DFT results

monolayer MoTe2 on Ti(10-10) | r²SCAN+rVV10 (remark: the sheet didn't stay whole) | rigid work of separation 2.10 J m⁻² | monolayer–substrate separation 2.15 Å | contact work function 3.97 eV | change in vacuum level upon adsorption of the 2D material 0.376 eV
Ruddlesden-Popper Sr2TiO4 (I4/mmm) | r2SCAN | computed band gap 2.4 eV; vs experiment: band gap = 3.52 eV (powder, 295 K, diffuse reflectance)
largely disordered Al3Pt deposited on a-HfO2, with 4.5 interfacial O atoms per nm² | r²SCAN with HSE06 band edges (remark: a learned potential made the glass; doubtful) | p-type barrier height 4.491 eV
cubic barium indium niobate (Fm-3m, no. 225), point defect Va_O | DD-RSH-CAM | charge-state transition level (−1/−2) referenced to the VBM 5.38 eV | charge-state transition level (−1/−2) under the CBM 0.89 eV
monoclinic Y3LuO6 (C2, no. 5) | r2SCAN (remark: signs depend on the cell's orientation) | linear EO (Pockels) coefficient r52 0.02 pm/V | linear EO (Pockels) coefficient r32 0.00 pm/V
rhombohedral aluminum nitride (R3m, no. 160), at 600 K | r2SCAN | a-axis lattice thermal conductivity 98 W/(m·K) | lattice thermal conductivity κ_l in the b direction 98 W/(m·K) | lattice thermal conductivity κ_l in the c direction 74 W/(m·K)
RhPtBi4 (P21/c) | r²SCAN+rVV10 | real part of the dielectric function at 633 nm -2.4 | imaginary part of the dielectric function at 633 nm 36
Sc4C3 (I-43d), (100) surface | r²SCAN+rVV10 | work function φ 2.7 eV
hexagonal Sn2CoLa6 (P-62m, no. 189), +0.75% biaxial strain in the (0001) plane | PET-OMat-S (machine-learned potential) | strain energy E_s 0.274 meV atom⁻¹ | average of the two in-plane principal stresses (tension taken as positive) 0.148 GPa
monoclinic C12H12Br2MnN4O2 (C2/c, no. 15) | r²SCAN + SOC | orbital magnetic moment of manganese with spins along [−0.76 −0.03 1] 0.005 μ_B | orbital magnetic moment of manganese with spins along [−0.05 1 0] 0.001 μ_B
CaSnIrO6 (P-31c), at 600 K | r2SCAN | median group velocity of heat-carrying phonons along the direction of lowest thermal conductivity 1.5 km s⁻¹ | τ_median of heat carriers along the axis of smallest κ 7.1 ps
bixbyite indium oxide (Ia-3, no. 206), O_i-Ti_In associate | r2SCAN | metastable charge-state transition level (+1/0) referenced to the VBM 1.59 eV | metastable charge-state transition level (0/−1) referenced to the VBM 1.19 eV